First-principles data

rhombohedral strontium cadmium palladium oxide (Sr3CdPdO6) [R-3c, no. 167] was studied in HSE06, where its calculated E_gap equals 3.52 eV.
Within r2SCAN, a dilute W impurity in β-Sn [I41/amd, no. 141] (remark: it replaces Sn) is found to have a solution energy referenced to the solute's elemental chemical potential of 3.00 eV, a volume change of the host lattice of -8.5 Å³ per solute atom, a μ_solute of 0.9 μB and a maximum binding energy between the solute and a neighbouring vacancy of -0.06 eV.
hexagonal zirconium aluminum phosphide (Zr6Al2P) [P-62m, no. 189] was studied in r2SCAN, where its imaginary part of the interband dielectric function at 0.5 eV equals 43, its imaginary part of the interband dielectric function at 0.75 eV equals 29, its imaginary part of the interband dielectric function at 1 eV equals 37, its imaginary part of the interband dielectric function at 1.25 eV equals 31, its imaginary part of the interband dielectric function at 1.5 eV equals 32 and its imaginary part of the interband dielectric function at 2 eV equals 18.
Within r2SCAN, LaTaO4 [C2/c] is found to have a mean Bader basin volume V_Bader of La of 17.7 Å3, a mean Bader basin volume V_Bader of Ta of 9.8 Å3 and a mean Bader basin volume V_Bader of O of 13.9 Å3.
Within r2SCAN, SrMo6S8 [R-3] is found to have a vibrational free energy at 50 K of 42 meV per atom, a vibrational free energy at 100 K of 39 meV per atom, a vibrational free energy at 200 K of 25 meV per atom, a vibrational free energy at 298 K of 2 meV per atom, a vibrational free energy at 600 K of -112 meV per atom and a vibrational free energy at 1000 K of -322 meV per atom.
MnSn2Te4 [C2/m] (at 300 K) was studied in r2SCAN+rVV10, where its cubic anharmonic force as a percentage of the harmonic force at classical thermal displacements equals 25, its percentage contribution of four-phonon processes to the scattering of heat-carrying phonons equals 9 and its percentage contribution of tunneling to thermal conductivity equals 9.
Within CHGNet 0.3.0 (machine-learned potential), monoclinic ordered LaAl0.25Ga0.75 [Cm, no. 8] (+1% biaxial strain in the (001) plane) (remark: doubtful: it relaxed to a cell whose proportions differ from the given one's by over 8%) is found to have an E_strain of 0.702 meV per atom and an avg. in-plane stress (+ = tension) of 0.352 GPa.
A neutral cesium vacancy (9-fold site) in monoclinic cesium iridium fluoride (Cs3IrF6) [C2/m, no. 12] (30-atom cell) was studied in HSE03 (remark: doubtful: differences from other cells or methods may come from unequal k-meshes, smearings or other settings), where its largest local magnetic moment (spin contribution) equals 0.413 μB.
Within r2SCAN, CuHg2InS4 [Cm] (on the lattice of CuHg2InSe4) (remark: doubtful: this method may have relaxed the cell to another structure than the given one; without LO-TO splitting) is found to have an ω_max(Γ) of 278 cm⁻¹.
tetragonal CrCo4Rh2Pd intermetallic [P-4m2, no. 115] (on the lattice of CrIr4Rh2Pd) was studied in PBEsol+DMFT, where its highest long-lived on-site d-electron moment in the paramagnetic (PM) phase equals 2.483 μB and its largest equal-time local magnetic moment of any d shell equals 3.161 μB.
Holes in tetragonal ordered Mg0.5Cd0.5Te [P-4m2, no. 115] was studied in HSE06+SOC, where its (S²σ/τ)_max at T = 300 K equals 7.0 ×10¹⁰ W/(m K² s), its (S²σ/τ)_max at T = 600 K equals 20 ×10¹⁰ W/(m K² s) and its (S²σ/τ)_max at T = 900 K equals 38 ×10¹⁰ W/(m K² s).
orthorhombic cesium palladium plutonium sulfide (CsPdPu2S4) [Cmcm, no. 63] was studied in r2SCAN, where its EFG tensor eigenvalue Vzz for Cs equals -5.16 ×10²¹ V/m², its asymmetry parameter of the electric field gradient at Cs equals 0.89, its magnitude of e²qQ/h at the Cs site equals 0.428 MHz and its frequency of the uppermost Cs NQR line equals 0.084 MHz.
tetragonal GeO2 [I-4m2, no. 119] was studied in r2SCAN shifted to the HSE06 gap, where its refractive index perpendicular to the c axis at 589 nm equals 1.58 and its refractive index nc at 589 nm equals 1.59. In experiments on GeO2 (P3221), the refractive index is 1.695 (single crystal, at 589 nm, in the basal plane, polarizing microscope). In experiments on GeO2 (α-quartz type, P3121), the refractive index is 1.735 (along c).
orthorhombic In4SnBi intermetallic [Pmma, no. 51] was studied in r2SCAN, where its imaginary part of the interband dielectric function at 0.5 eV equals 150, its imaginary part of the interband dielectric function at 0.75 eV equals 106, its imaginary part of the interband dielectric function at 1 eV equals 71, its imaginary part of the interband dielectric function at 1.25 eV equals 50, its imaginary part of the interband dielectric function at 1.5 eV equals 37 and its imaginary part of the interband dielectric function at 2 eV equals 26.
Within HSE06, tetragonal silver magnesium indium telluride (AgMg2InTe4) [I-42m, no. 121] is found to have a high-frequency dielectric constant ε∞ of 6.38, a refractive index (RI) of 2.53, a Δn of 0.026, a sub-bandgap reflectance of 0.187 and an electronic contribution to the polarizability of 41.0 Å³ per formula unit.
Within HSE06, orthorhombic potassium cadmium gold sulfide (K2CdAu4S4) [Ibam, no. 72] is found to have a calculated E_gap of 2.84 eV. Experiment gives K2CdAu4S4 (orthorhombic) a band gap of 2.79 eV.
orthorhombic Y2RhCuAl4 intermetallic [Amm2, no. 38] was studied in r2SCAN, where its EFG tensor eigenvalue Vzz for Rh equals 3.34 ×10²¹ V/m², its asymmetry parameter of the electric field gradient at Rh equals 0.08, its EFG tensor eigenvalue Vzz for Cu equals 3.22 ×10²¹ V/m², its asymmetry parameter of the electric field gradient at Cu equals 0.24, its magnitude of e²qQ/h at the Cu site equals 17.1 MHz and its frequency of the uppermost Cu NQR line equals 8.66 MHz.
Within r2SCAN, cubic cobalt gold selenide (Co4AuSe8) [F-43m, no. 216] is found to have an average net Bader charge per Co atom of 0.55 e, an average net Bader charge per Au atom of 0.05 e and an average net Bader charge per Se atom of -0.28 e.
Within r2SCAN, L12 In3Yb is found to have a number of electrons in occupied 5d states per Yb atom of 2.2, a barycentre of the filled part of the Yb 5d band referenced to the Fermi energy of -2.95 eV, a number of electrons in occupied 4f states per Yb atom of 13.7, a barycentre of the filled part of the Yb 4f band referenced to the Fermi energy of -0.49 eV, a number of electrons in occupied 5s states per In atom of 1.0 and a barycentre of the filled part of the In 5s band referenced to the Fermi energy of -5.40 eV.
rhombohedral bismuth scandium telluride (BiScTe3) [R3m, no. 160] was studied in HSE06+SOC, where its thermopower S (undoped, a direction, 600 K) equals -15 μV K⁻¹, its thermopower S (undoped, a direction, 900 K) equals -3 μV K⁻¹, its c-axis Seebeck coefficient αc (undoped, T = 300 K) equals 100 μV K⁻¹, its c-axis Seebeck coefficient αc (undoped, T = 600 K) equals 142 μV K⁻¹ and its c-axis Seebeck coefficient αc (undoped, T = 900 K) equals 164 μV K⁻¹.
Within r2SCAN, trigonal ordered Ge0.5Si0.5 [P-3m1, no. 164] (at 300 K) is found to have an a-axis κph within one 100 nm crystallite of 27 W/m·K, a κL along b in a single 100 nm grain of 27 W/m·K and a phonon thermal conductivity in the c direction inside one 100 nm grain of 12 W/m·K.
Within r2SCAN+rVV10, LaZn3P3 [P63/mmc] is found to have a calculated E_gap of 0.32 eV. In experiments on LaZn3P3 (P63/mmc), the band gap is 0.4 eV (hexagonal ScAl3C3-type, powder, UV-Vis diffuse reflectance).
Within HSE06, PtSn4 [P3121] is found to have a calculated E_gap of 0.00 eV. Experiment gives PtSn4 (orthorhombic PtSn4 type, Ccce) a band gap of 0 eV (metallic, no gap).
Within r2SCAN, rhombohedral La3N3Se2Si [R-3, no. 148] is found to have a ΔE_hull of 0.0 meV per atom, a cohesive energy (E_coh) of 5.93 eV atom⁻¹ and a density of 5.68 g/cc.
Within r2SCAN, monoclinic silver gold fluoride (Ag5AuF4) [Cm, no. 8] is found to have a shear modulus of 10.6 GPa, a Young's modulus of 30.5 GPa, a Poisson ratio of 0.43, a density of 8.35 g/cc, a hydrostatic bulk modulus of 72.4 GPa and an A^U of 8.0.
Within r2SCAN+U, AgMoF6 [P-1] is found to have an effective mass of electrons of 9.70 m0.
Within r2SCAN+rVV10, orthorhombic Sb3SeSn4 [Cmmm, no. 65] is found to have a stiffness matrix element C11 of 101 GPa, a stiffness matrix element C12 of 23.5 GPa, a stiffness matrix element C13 of 56.1 GPa, a stiffness matrix element C22 of 129 GPa, a stiffness matrix element C23 of 22.5 GPa and a stiffness matrix element C33 of 103 GPa.
Within HSE06, interstitial S in BaTeS3 [Pnma] is found to have a transition level ε(2+/0) measured from the VBM of 0.73 eV, a transition level ε(2+/0) measured down from the CBM of 1.95 eV, a transition level ε(0/2-) measured from the VBM of 2.13 eV and a transition level ε(0/2-) measured down from the CBM of 0.55 eV.
hexagonal tantalum niobium boride (TaNb2B6) [P6/mmm, no. 191] was studied in r2SCAN, where its average net Bader charge per Ta atom equals 1.56 e, its average net Bader charge per Nb atom equals 1.40 e and its average net Bader charge per B atom equals -0.73 e.
Within r2SCAN+U+rVV10, TlCaMnCl6 [P-3] is found to have a magnetic moment of 0.00 μ_B/atom.
Within r2SCAN with HSE06 band edges, yttrium on the thorium site in hexagonal rubidium thorium fluoride (Rb2ThF6) [P-62m, no. 189] (in the growth that favours it most) (remark: further charges may be stable) is found to have a ΔEf(q = 0) with the Fermi energy at the VBM of 0.28 eV and a ΔEf(q = -1) with the Fermi energy at the VBM of 3.22 eV.
triclinic lanthanum bismuth oxide (La4Bi2O9) [P1, no. 1] was studied in r2SCAN (remark: signs depend on the cell's orientation), where its electro-optical coefficient r42 equals 0.96 pm/V, its electro-optical coefficient r23 equals -0.63 pm/V, its electro-optical coefficient r53 equals -0.60 pm/V, its electro-optical coefficient r13 equals -0.38 pm/V, its electro-optical coefficient r51 equals 0.33 pm/V and its electro-optical coefficient r32 equals 0.28 pm/V.